| Compound | Symmetry | System | Method | Remark | Result | measured |
|---|---|---|---|---|---|---|
| titanium dioxide(B) | - | - | DFT-r2SCAN | - | volume 11.9 Å³ per atom | TiO2 (P42/mnm): volume 10.40 Å³/atom (diffraction) |
| La3RhIr | #12 | - | DFT-r2SCAN | - | electrons per atom (filled shells, La 5d) 2.0; band centre from the Fermi level (filled shells, La 5d) -2.16 eV; electrons per atom (filled shells, La 4f) 0.2; band centre from the Fermi level (filled shells, La 4f) -2.19 eV; electrons per atom (filled shells, Rh 4d) 8.4; band centre from the Fermi level (filled shells, Rh 4d) -2.47 eV | - |
| a-(Al2O3)0.546(HfO2)0.319(La2O3)0.134 | - | - | r2SCAN+rVV10 | a learned potential made the glass | Cahill-Pohl minimum thermal conductivity at 300 K 1.1 W/(m K); Cahill-Pohl minimum thermal conductivity at high temperature 1.3 W/(m K); longitudinal speed of sound 5.74 km/s; transverse speed of sound 3.14 km/s | - |
| MgFe3Ni4Sb4 | #215 | double counting: fixed, bands: r2scan, kelvin: 600 | r2SCAN+DMFT at 600 K with a fixed double counting, paramagnetic | - | paramagnet's gap by DMFT 0.0 eV; paramagnet's largest lasting local moment along one axis by DMFT 2.65 μB; largest instantaneous local moment along one axis by DMFT 2.83 μB | - |
| MgSiAsP | #9 | C dopant on a P site, growth conditions giving the lowest defect formation energy | r2SCAN with HSE06 band edges | - | formation energy with Fermi level in mid gap 2.10 eV | - |
| (100)-oriented ordered ZrSe0.5S1.5 surface | #12 | Se termination above 3 S, from the bulk band edges | DFT-HSE06 | - | surface electron affinity 5.29 eV | - |
| Y2Se3 | Fddd | (001) surface, ending in YSe2 over Y2Se2, from the bulk band edges | r2SCAN+rVV10 | - | surface electron affinity 3.68 eV | - |
| Cu2CdSiSe2S2 | C2 | Cu vacancy, in the growth that favours it most | r2SCAN with HSE06 band edges | - | formation energy with Fermi level in mid gap 0.21 eV | - |